1. rhombohedral LaHBrF in R-3m: r2SCAN+rVV10 shortest La–H bond length 2.34 Å, shortest La–F bond length 2.47 Å, shortest La–Br bond length 3.08 Å
2. Al/ZnS(001): r2SCAN interfacial energy per unit area (γ_int) 0.225 J/m^2
3. triclinic AgGa6Sn in P-1: r2SCAN absorptive part of the interband relative permittivity at 3 eV 11, absorptive part of the interband relative permittivity at 5 eV 2.1
4. monoclinic V2Te2O9 in P2_1/c, vanadium monovacancy, 4e site, x = 0.29, y = 0.54, z = 0.26, in the growth limit that most favours the defect: r2SCAN with HSE06 band edges formation energy (charge +3, Fermi level at VBM) 2.85 eV, formation energy (charge +2, Fermi level at VBM) 2.87 eV, formation energy (charge 0, Fermi level at VBM) 5.41 eV, formation energy (charge -2, Fermi level at VBM) 9.13 eV, formation energy (charge -3, Fermi level at VBM) 10.75 eV, formation energy (charge -4, Fermi level at VBM) 13.77 eV
5. monoclinic Cs3AlGe2O7 in C2/c, conduction electrons: HSE06 with spin–orbit coupling Seebeck coefficient at 600 K and a carrier concentration of 1e+18 cm⁻³ -468 μV/K, Seebeck coefficient at 600 K and a carrier concentration of 1e+19 cm⁻³ -274 μV/K, Seebeck coefficient at 600 K and a carrier concentration of 1e+20 cm⁻³ -107 μV/K
6. tetragonal Co2FeF6 in P4_2/mnm: r2SCAN+U cobalt phonon band centre 220 cm-1, iron phonon band centre 219 cm-1, fluorine phonon band centre 289 cm-1
7. rhombohedral RbInAl2Cl8 in R-3: HSE06 theoretical E_g (direct) 5.13 eV, theoretical band gap with SOC 5.06 eV
8. monoclinic Nd7Mn9O28 in Pm: r2SCAN E_form -2.71 eV/atom
9. SnVSe4 in C2/m: r2SCAN+rVV10 net spin moment 0.00 μB per atom
10. trigonal TlCdRhCl6 in P312: evGW0@PBEsol theoretical min. direct gap 3.786 eV
11. tetragonal TiIrCoGe in I-4m2: r2SCAN min. optical phonon freq. at Γ (imag. as negative) 119.6 cm-1
12. orthorhombic RbLiNpO3 in Cmcm: r2SCAN E_form -2.69 eV/atom
13. tetragonal Sc5PdZn4 in P4/mmm: PET-OMAD-S (machine-learned potential) atomic volume 17.8 Å3/atom
14. orthorhombic Na2LuMoO4(PO4) in Ibca, fluorine-for-oxygen substitution, Wyckoff site 16f, x = 0.04, y = 0.13, z = 0.77, optimal growth conditions for forming this defect: r2SCAN with HSE06 band edges E_form (E_F at midgap) 0.27 eV
15. amorphous O-Si (33.3 at.% Si, balance O), osmium-for-silicon substitution: HSE06 (remark: this method failed its lab check; a learned potential made the glass; HSE06 spreads holes too much in silica) site-to-site spread (1σ) of the (+2/+1) transition level above the valence band maximum 0.13 eV, site-to-site spread (1σ) of the (+1/0) transition level above the valence band maximum 0.28 eV, site-to-site spread (1σ) of the (0/-1) transition level above the valence band maximum 0.20 eV, site-to-site spread (1σ) of the (-1/-2) transition level above the valence band maximum 1.00 eV
16. ThCu5In in Pnma: r2SCAN plasma energy ħω_p 2.62 eV, RMS Fermi velocity 3.35 ×10⁵ m/s, product of resistivity and mean free path 26.8 ×10⁻¹⁶ Ω m², lowest free-carrier plasma energy 2.34 eV, ħω_p (max) 3.08 eV, ρλ product along the best axis 21.1 ×10⁻¹⁶ Ω m²
17. Pm-3m KMnF3(100) on Amm2 BaTiO3(100): r2SCAN+rVV10 ideal work of separation 1.76 J/m^2, d_min (film–substrate) 2.04 Å, interface dipole Δ -1.96 eV
18. monoclinic Cu2NiSiO4 in P2/m: vdW-DF-cx directionally averaged hole effective mass (harmonic mean) 1.753 m0, largest single-site spin moment (m_max) 1.500 μB
19. tetragonal AuAlSnTe4 in I-4: r2SCAN net spin moment 0.00 μB per atom
20. MnTi2S6 in P-3m1: r2SCAN+rVV10 net spin moment 0.33 μB per atom
21. trigonal Rb2LuScS4 in P-3m1: r2SCAN with spin–orbit coupling valence-band spin splitting 0.00 meV, valence-band linear Rashba/Dresselhaus spin-splitting coefficient 0.00 eV Å, conduction-band spin splitting 0.00 meV, conduction-band spin-splitting constant α 0.00 eV Å
22. CaCoAgP in P4/nmm: r2SCAN V_zz at the Ca nucleus -1.73 ×10²¹ V/m², η_Q(Ca) 0.00, abs(C_Q) for Ca 1.71 MHz, highest ν_NQR(Ca) 0.367 MHz, V_zz at the Co nucleus -1.50 ×10²¹ V/m², η_Q(Co) 0.01
23. tetragonal Y12InSn3 in P4/mmm: SevenNet-0 (machine-learned potential) bulk modulus B_0 51 GPa
24. hexagonal La2O2S in P6_3/mmc: r2SCAN with spin–orbit coupling valence-band spin splitting 0.00 meV, valence-band linear Rashba/Dresselhaus spin-splitting coefficient 0.00 eV Å, conduction-band spin splitting 0.00 meV, conduction-band spin-splitting constant α 0.00 eV Å
25. triclinic C16H16O3 in P-1: r2SCAN with spin–orbit coupling valence-band spin splitting 0.00 meV, valence-band linear Rashba/Dresselhaus spin-splitting coefficient 0.00 eV Å, conduction-band spin splitting 0.00 meV, conduction-band spin-splitting constant α 0.00 eV Å
26. hexagonal Mg2Ti3O8 in P6_3mc, hole-type charge carriers: HSE06 with spin–orbit coupling Seebeck coefficient at 300 K and a carrier concentration of 1e+18 cm⁻³ 808 μV/K, Seebeck coefficient at 300 K and a carrier concentration of 1e+19 cm⁻³ 609 μV/K, Seebeck coefficient at 300 K and a carrier concentration of 1e+20 cm⁻³ 412 μV/K, Seebeck coefficient at 300 K and a carrier concentration of 1e+21 cm⁻³ 218 μV/K
27. cubic LaFe4Sb12 in Im-3: revPBE polycrystalline shear modulus G 55.2 GPa, Young's modulus (isotropic average) 135 GPa, ν (polycrystalline) 0.226, C11 182 GPa, C12 32.6 GPa, C13 32.6 GPa [lab value: shear modulus = 57 GPa (skutterudite, 298 K, 99% dense), Young's modulus = 141 GPa (ultrasound and nanoindentation), Poisson's ratio = 0.23 (skutterudite, 298 K, 99% dense)]
28. GeSiS3 in P21/c, V on Ge's site: HSE06 (+1/0) CTL above the VBM 0.63 eV, (+1/0) CTL below the CBM 2.27 eV, (0/−2) CTL above the VBM 2.41 eV, (0/−2) CTL below the CBM 0.49 eV
29. Pd2Pt3Ag in P4/mmm: r2SCAN magnitude of the Pd spin magnetic moment with spin-orbit coupling 0.17 μB, net μ_spin (SOC) 0.75 μB per formula unit
30. orthorhombic MgCN2 in Pnma, 3 GPa: HSE06 theoretical min. direct gap 5.741 eV
31. MoSe2(0001) with a Ba3As14(011) overlayer: r2SCAN+rVV10 ideal work of separation 0.142 J/m^2, d_min (film–substrate) 2.96 Å, interface dipole Δ -0.270 eV
32. tetragonal Cu2ZnO4 in I4_1/amd, at a temperature of 300 K: r2SCAN third-order force as a percentage of the second-order force for classical thermal displacements 17, percentage contribution of four-phonon processes to the scattering of heat-carrying phonons 7, coherences' conductivity κ_C as a percentage of total lattice thermal conductivity 2